DFT results

## cubic perovskite cesium magnesium fluoride
r2SCAN shifted to the HSE06 gap results
long-wavelength refractive index: 1.54
ε∞: 2.36
optical constant n at 589 nm: 1.55
Abbe number Vd: 95
lowest photon energy with direct absorption coefficient α_dir ≥ 1 μm⁻¹: 9.10 eV
calculated onset–gap separation (E_onset − E_gap): 0.01 eV

## SrSeO3 (strontium selenite) [P21/c]
r2SCAN+rVV10 shifted to the HSE06 gap results
long-wavelength refractive index: 1.85
ε∞: 3.43
optical constant n at 589 nm: 1.88
Δn (long-wavelength limit): 0.100
birefringence at a wavelength of 589 nm: 0.106
Abbe number Vd: 41

## CaMnO3 [Pnma]
r2SCAN+U shifted to the HSE06 gap results
long-wavelength refractive index: 2.60
ε∞: 6.77
optical constant n at 589 nm: 2.96
Δn (long-wavelength limit): 0.019
birefringence at a wavelength of 589 nm: 0.028
lowest photon energy with direct absorption coefficient α_dir ≥ 1 μm⁻¹: 2.57 eV

## La2NaKBr8 [P2/m]
r2SCAN+rVV10 shifted to the HSE06 gap results
long-wavelength refractive index: 1.78
ε∞: 3.16
optical constant n at 589 nm: 1.82
Δn (long-wavelength limit): 0.082
birefringence at a wavelength of 589 nm: 0.094
Abbe number Vd: 27

## CrF5 [C2/c]
r2SCAN+U+rVV10 shifted to the HSE06 gap results
long-wavelength refractive index: 1.91
ε∞: 3.66
optical constant n at 589 nm: 2.02
Δn (long-wavelength limit): 0.283
birefringence at a wavelength of 589 nm: 0.340
lowest photon energy with direct absorption coefficient α_dir ≥ 1 μm⁻¹: 2.48 eV

## K3SeF7 [P4/mbm]
r2SCAN shifted to the HSE06 gap results
long-wavelength refractive index: 1.56
ε∞: 2.44
optical constant n at 589 nm: 1.58
Δn (long-wavelength limit): 0.012
birefringence at a wavelength of 589 nm: 0.011
Abbe number Vd: 36

## RbFr2At3 [P-3m1]
r2SCAN+rVV10 shifted to the HSE06 gap results
long-wavelength refractive index: 1.79
ε∞: 3.21
optical constant n at 589 nm: 1.85
Δn (long-wavelength limit): 0.005
birefringence at a wavelength of 589 nm: 0.006
Abbe number Vd: 20

## C10H8O4 [P-1]
r2SCAN+rVV10 shifted to the HSE06 gap results
long-wavelength refractive index: 1.92
ε∞: 3.67
optical constant n at 589 nm: 2.04
Δn (long-wavelength limit): 0.700
birefringence at a wavelength of 589 nm: 0.904
lowest photon energy with direct absorption coefficient α_dir ≥ 1 μm⁻¹: 3.04 eV

## Co2SrBa2O6 [R-3m]
r2SCAN+U shifted to the HSE06 gap results
long-wavelength refractive index: 1.91
ε∞: 3.66
optical constant n at 589 nm: 1.97
Δn (long-wavelength limit): 0.204
birefringence at a wavelength of 589 nm: 0.249
Abbe number Vd: 20

## ZnS (zinc sulfide) [P3m1]
r2SCAN shifted to the HSE06 gap results
long-wavelength refractive index: 2.28
ε∞: 5.21
optical constant n at 589 nm: 2.37
Δn (long-wavelength limit): 0.007
birefringence at a wavelength of 589 nm: 0.008
Abbe number Vd: 20
measured: ZnS (phase not stated): refractive index 2.356 (298 K), electronic permittivity 5.1 (from n squared); ZnS (wurtzite, P63mc): size of the birefringence 0.02

## Sc2SrTe4 [Cmcm]
r2SCAN+rVV10 shifted to the HSE06 gap results
long-wavelength refractive index: 3.04
ε∞: 9.23
optical constant n at 589 nm: 3.76
Δn (long-wavelength limit): 0.074
birefringence at a wavelength of 589 nm: 0.155
lowest photon energy with direct absorption coefficient α_dir ≥ 1 μm⁻¹: 1.42 eV

## BaGaAlTe4 [P4/nbm]
r2SCAN+rVV10 shifted to the HSE06 gap results
long-wavelength refractive index: 2.66
ε∞: 7.07
optical constant n at 589 nm: 2.97
Δn (long-wavelength limit): 0.220
birefringence at a wavelength of 589 nm: 0.282
lowest photon energy with direct absorption coefficient α_dir ≥ 1 μm⁻¹: 2.44 eV

## Tb3SmCs4Se8 [R-3m]
r2SCAN+rVV10 shifted to the HSE06 gap results
long-wavelength refractive index: 2.29
ε∞: 5.26
optical constant n at 589 nm: 2.45
Δn (long-wavelength limit): 0.077
birefringence at a wavelength of 589 nm: 0.111
lowest photon energy with direct absorption coefficient α_dir ≥ 1 μm⁻¹: 3.19 eV

## Bi2CdMgCs2 [P-4m2]
r2SCAN+rVV10 shifted to the HSE06 gap results
long-wavelength refractive index: 3.24
ε∞: 10.5
optical constant n at 589 nm: 3.74
Δn (long-wavelength limit): 0.407
birefringence at a wavelength of 589 nm: 0.225
lowest photon energy with direct absorption coefficient α_dir ≥ 1 μm⁻¹: 0.56 eV

## BaCd2As2O8 [R-3]
r2SCAN shifted to the HSE06 gap results
long-wavelength refractive index: 1.84
ε∞: 3.40
optical constant n at 589 nm: 1.87
Δn (long-wavelength limit): 0.000
birefringence at a wavelength of 589 nm: 0.002
Abbe number Vd: 39

## SrTiO3 (strontium titanate) [Imma]
r2SCAN shifted to the HSE06 gap results
long-wavelength refractive index: 2.23
ε∞: 4.97
optical constant n at 589 nm: 2.32
Δn (long-wavelength limit): 0.003
birefringence at a wavelength of 589 nm: 0.003
Abbe number Vd: 18
measured: SrTiO3 (Pm-3m): refractive index 2.402 (at 600 nm, minimum deviation in a prism), electronic permittivity 6.1 (refractive index squared); SrTiO3 (phase not stated): size of the birefringence 0.0024 (single crystal, fully 18O-substituted, approximate low-temperature maximum, under 1.40 kV/cm along [110], rotating analyzer)

## Be2Li2O3 [C2/c]
r2SCAN shifted to the HSE06 gap results
long-wavelength refractive index: 1.64
ε∞: 2.70
optical constant n at 589 nm: 1.66
Δn (long-wavelength limit): 0.016
birefringence at a wavelength of 589 nm: 0.017
Abbe number Vd: 85

## ZnBiCsTe3 [Cmcm]
r2SCAN+rVV10 shifted to the HSE06 gap results
long-wavelength refractive index: 3.30
ε∞: 10.9
Δn (long-wavelength limit): 0.903
birefringence at a wavelength of 589 nm: 0.711
lowest photon energy with direct absorption coefficient α_dir ≥ 1 μm⁻¹: 1.17 eV
calculated onset–gap separation (E_onset − E_gap): 0.26 eV

## C10H7Br3N2O [P-1]
r2SCAN+rVV10 shifted to the HSE06 gap results
long-wavelength refractive index: 1.97
ε∞: 3.88
optical constant n at 589 nm: 2.09
Δn (long-wavelength limit): 0.461
birefringence at a wavelength of 589 nm: 0.590
Abbe number Vd: 8.7

## K2MnSnCl6 [P-1]
r2SCAN+U+rVV10 shifted to the HSE06 gap results
long-wavelength refractive index: 1.87
ε∞: 3.49
optical constant n at 589 nm: 1.93
Δn (long-wavelength limit): 0.026
birefringence at a wavelength of 589 nm: 0.028
Abbe number Vd: 18

## Bi2YLi3Se6 [C2/m]
r2SCAN shifted to the HSE06 gap + spin-orbit coupling results
long-wavelength refractive index: 3.18
ε∞: 10.1
optical constant n at 589 nm: 4.21
Δn (long-wavelength limit): 0.200
birefringence at a wavelength of 589 nm: 0.667
lowest photon energy with direct absorption coefficient α_dir ≥ 1 μm⁻¹: 1.93 eV

## Sr2FrIO6 [R3]
r2SCAN shifted to the HSE06 gap results
long-wavelength refractive index: 1.77
ε∞: 3.15
optical constant n at 589 nm: 1.80
Δn (long-wavelength limit): 0.008
birefringence at a wavelength of 589 nm: 0.009
Abbe number Vd: 43

## Se2F [P1]
r2SCAN+rVV10 shifted to the HSE06 gap results
long-wavelength refractive index: 2.69
ε∞: 7.26
optical constant n at 589 nm: 3.43
Δn (long-wavelength limit): 0.971
birefringence at a wavelength of 589 nm: 2.289
lowest photon energy with direct absorption coefficient α_dir ≥ 1 μm⁻¹: 1.88 eV

## Ba2Ti3O8 [C2/m]
r2SCAN shifted to the HSE06 gap results
long-wavelength refractive index: 2.06
ε∞: 4.25
optical constant n at 589 nm: 2.12
Δn (long-wavelength limit): 0.113
birefringence at a wavelength of 589 nm: 0.128
Abbe number Vd: 26